Within r2SCAN+U, manganese(III) oxyhydroxide (Pmn21, No. 31) is found to have a mass density of 4.29 g/cm3. As measured, MnO(OH) (phase not stated) has a density of 4.3 g/cm³.
KSnP (P63mc) was studied in r2SCAN+rVV10, where its mass density equals 3.60 g/cm3, its signed distance to the hull of all other phases (positive above) equals -43 meV per atom and its cohesion energy equals 3.11 eV per atom.
Within PBE, NiPtCl6 (R-3) is found to have an average volume per atom of 21.3 Å³/atom.
SrHCl (P4/nmm) was studied in rev-vdW-DF2, where its average volume per atom equals 19.5 Å³/atom. In experiments on it, the volume is 19.50 Å³/atom (diffraction).
Cu3Au-type PdCu3 ((001) plane strained biaxially by -0.8%) was studied in MEAM (force field), where its lowest optical phonon frequency at Γ (imaginary shown as negative) equals 122.5 cm^-1.
Within r2SCAN, CuAl5Se8 (F-43m, No. 216) is found to have an average volume per atom of 20.9 Å³/atom.
CsPbInSe3 (Cmcm, No. 63) was studied in PBE, where its magnetization M equals 0.00 μ_B/atom.
Fe on the Mo site in ordered W0.5Mo0.5S2 (P-6m2, No. 187) (on 1 of 4 sublattice sites) was studied in PBE, where its largest atomic spin magnetic moment equals 1.916 μ_B.
K3As7 (R3m, No. 160) was studied in PBE, where its mass density equals 2.96 g/cm3 and its cohesion energy equals 2.67 eV per atom.
Cd3CrTe4 (I-42m) was studied in r2SCAN, where its computed bandgap equals 0.00 eV.
Within SevenNet-l3i5 (machine-learned potential), hexagonal close-packed rhenium is found to have a lowest optical phonon frequency at Γ (imaginary shown as negative) of 79.71 cm^-1.
Within r2SCAN, aluminum orthophosphate (I-4, No. 82) is found to have an εs of 3.7. As measured, AlPO4 (phase not stated) has a static permittivity of 3 (microwave dielectric ceramic).